Cu4LiAl (C2/m), +1% uniaxial strain along [001]
functional: HISS
remark: doubtful: it relaxed to a cell whose proportions differ from the given one's by over 8%
calculated VBM–CBM gap: 0.00 eV

NaCl-type gallium telluride, +4.5% shear strain between [001] and [110]
functional: HISS
calculated VBM–CBM gap: 0.00 eV
measured: unstrained GaTe (monoclinic, C2/m): band gap = 1.7 eV

RhPtIn (P63/mmc)
functional: HSE
calculated VBM–CBM gap: 0.00 eV

Ti4Fe (I4/m), at 6 GPa
functional: PBEsol+DMFT
calculated VBM–CBM gap: 0.00 eV

Y2Te3 (Fddd)
functional: HSE
calculated VBM–CBM gap: 1.26 eV

RbTlPbBr6 (P312)
functional: HSE
calculated VBM–CBM gap: 2.13 eV

Ag2HgSnS3Se (Cm), +2% uniaxial strain along [010], other dimensions held
functional: HSE
calculated VBM–CBM gap: 0.86 eV

Zr2Co3Ga4 (Fmmm)
functional: r²SCAN
calculated VBM–CBM gap: 0.00 eV

BaZrN2 (P4/nmm)
functional: HSE
calculated VBM–CBM gap: 2.10 eV
measured: band gap = 1.97 eV (polycrystal, optical absorption edge)

alpha-carbon tetrafluoride (C2/c), at 2 GPa
functional: HSE06+D3
calculated VBM–CBM gap: 12.30 eV

AgCuI2 (I-42d)
functional: DD-r2SCANH with spin-orbit coupling
calculated VBM–CBM gap: 2.71 eV

Cu2NiSe4 (P-1)
functional: HSE
calculated VBM–CBM gap: 0.00 eV

RbGa(SeO4)2 (C2/m)
functional: HSE
calculated VBM–CBM gap: 5.06 eV

BaZrF6 (Cmme), +3% biaxial strain in the (001) plane
functional: LDA
remark: doubtful: it relaxed to a cell whose proportions differ from the given one's by over 8%
calculated VBM–CBM gap: 5.98 eV

Ra2CoF6 (I4/mmm)
functional: HSE
calculated VBM–CBM gap: 5.04 eV

NiPdAlF6 (C2/c)
functional: HSE
calculated VBM–CBM gap: 3.39 eV